First-principles data

* Co2RhSi2 (P4/mbm, No. 127): r²SCAN 11 component of the elastic stiffness tensor in Voigt notation 376 GPa, 12 component of the elastic stiffness tensor in Voigt notation 208 GPa, 13 component of the elastic stiffness tensor in Voigt notation 153 GPa, 33 component of the elastic stiffness tensor in Voigt notation 372 GPa, 44 component of the elastic stiffness tensor in Voigt notation 111 GPa, 66 component of the elastic stiffness tensor in Voigt notation 108 GPa
* Rh3Ir2Pt4 (C2/m, No. 12): r²SCAN interband ε2 averaged over 800–2500 nm 78
* calcium acetylide-II: HSE06@PBE computed bandgap 3.16 eV
* ScMnAsO(102) (P4/nmm, No. 129), top layer MnO, then As: r²SCAN E_vac − EF 3.83 eV
* YCrS3(010) (Pnma, No. 62), top layer a half layer of Cr, then S: r²SCAN outward relaxation of surface Cr atoms relative to the slab center -0.34 Å
* In2Al (C2/c): r²SCAN incompressibility 50 GPa
* FeInO3 (Pnma, No. 62): r²SCAN ΔHf -1.70 eV per atom
* ordered Rb0.5K0.5Br0.5I0.5(110) (P4/mmm, No. 123), t_film = 10.4 Å: r²SCAN surface ionisation energy 5.99 eV
* BaFeF5 (P21/c): r²SCAN+U Nv at 300 K 7e+20 per cm³, ΔE to next VB (same spin) 0.00 eV, separation of the valence-band edges of the two spin channels 0.04 eV
* Ru3ZnSi2(101) (P4/mmm, No. 123), t_film = 11.1 Å: HSE06 E_vac − EF 4.42 eV
* cubic LiZn(110) on a tetragonal AgInSe2(110) substrate: r²SCAN+rVV10 with HSE06 band edges (remark: this method failed a lab check: a barrier's change between two metals on one substrate) Schottky barrier to the conduction band -0.41 eV, Schottky barrier to the valence band 1.30 eV
* Cs4AuBr2Cl (P2/m, No. 10): r²SCAN (remark: doubtful) electron band mass 0.62 m_e
* C22H24La2O16 (P-1): r²SCAN+rVV10 computed band gap energy Eg of the free-standing monolayer 3.90 eV, computed smallest direct gap of the isolated layer 3.92 eV
* Sr3Al4Si2 (C2/m, No. 12): r²SCAN distance between the nearest aluminum and silicon atoms 2.48 Å, distance between the nearest strontium and aluminum atoms 3.41 Å
* CaZnPF (P4/nmm, No. 129): HSE06 computed direct gap Eg^dir 2.10 eV, computed E_gap with SO coupling 2.09 eV
* Rb4I2BrCl (P2/m): r²SCAN + spin-orbit coupling magnitude of the valence-band spin splitting 0.00 meV, valence-band spin-splitting coefficient α 0.00 eV Å, conduction-electron spin splitting 0.00 meV, CB spin-splitting coefficient α 0.00 eV Å
* kesterite-type CZGS: r²SCAN computed direct gap Eg^dir 1.02 eV [experimental value: band gap 2.25 eV (single crystal, spectroscopic ellipsometry at room temperature)]
* FeMnAl2 (P4/mmm, No. 123): GGA-PBEsol total magnetic moment per atom 0.62 μB/atom [experimental value: FeMnAl2 (alloy, Pm-3m): saturation moment per atom 0.4725 μB (5 K, vibrating sample magnetometry)]
* BaZrP2 (R-3m): r²SCAN+rVV10 incompressibility 77 GPa
* Tm3B5O12 (Pmna, No. 53), Cl_O, Wyck. 4h, x/a = 0, y/b = 0.24, z/c = 0.93: DD-RSH-CAM (remark: 4f levels left out) charge-state transition level (+1/−1) referenced to the VBM 7.21 eV, charge-state transition level (+1/−1) under the CBM 1.73 eV
* kesterite Ag2ZnSiSe4, Li_Zn: r²SCAN with HSE06 band edges no. of unpaired e⁻ (charge 0) 1, no. of unpaired e⁻ (charge -1) 0.00
* Sc6Pd5Sn (Cmmm): r²SCAN ΔHf -0.85 eV per atom
* AuIrS2 (P63/mmc), at 600 K: r²SCAN median MFP of heat-carrying phonons 58 nm, median group velocity of heat-carrying phonons 2.5 km s⁻¹, median phonon lifetime (heat-carrying modes) 27 ps
* aluminum monoselenide (P-6m2, No. 187): r²SCAN+rVV10 and r²SCAN frequency of the most intense IR-active phonon 298 cm⁻¹, band strength A of the most intense IR absorption 341 km/mol, total IR intensity 466 km/mol, highest longitudinal-optic (LO) polar mode frequency 350 cm⁻¹
* LaAu (Cmcm): r²SCAN main component Vzz of the EFG tensor at La -3.90 ×10²¹ V/m², asymmetry parameter of the electric field gradient at La 0.24, La quadrupolar coupling magnitude 19.4 MHz, highest ν_NQR(La) 4.13 MHz
* ordered Ba0.5Ca0.5Bi2O4 (R3m, No. 160): r²SCAN average Ba Bader charge 1.59 e, average Ca Bader charge 1.59 e, average Bi Bader charge 1.84 e, average O Bader charge -1.32 e
* Zn4SnSb (P4/mmm, No. 123): vdW-DF2 ΔHf 0.05 eV per atom
* PbNiIO6 (P312, No. 149): r²SCAN total magnetic moment per atom 0.11 μB/atom
* PbIBr (Pnma): r²SCAN and r²SCAN+rVV10 clamped-ion dielectric permittivity ε(∞) 6.44, lattice contribution to the permittivity ε_latt 31.9, optical index n 2.54, linear birefringence 0.207, sub-bandgap reflectance 0.189, electronic polarizability volume 15.5 Å³ per formula unit
* rhombohedral Al4C3 (R-3m): r²SCAN Fröhlich coupling constant αh 1.2, Frohlich parameter (electron) 0.61
* Si41N30B29 glass (density 2.800 g/cm³): r²SCAN+rVV10 (remark: a learned potential made the glass; this method failed its lab check; its conductivities tend to be low) Allen–Feldman κ at 600 K 1.19 W/(m·K)
* Nb3SBr3Cl4 (P3m1, No. 156): r²SCAN+rVV10 shifted to the HSE06 gap computed absorption onset energy minus bandgap 0.00 eV, direct absorption onset at α = 10 μm⁻¹ 1.91 eV, ideal solar cell efficiency η (thickness L = 0.5 μm, direct absorption) 30.0 %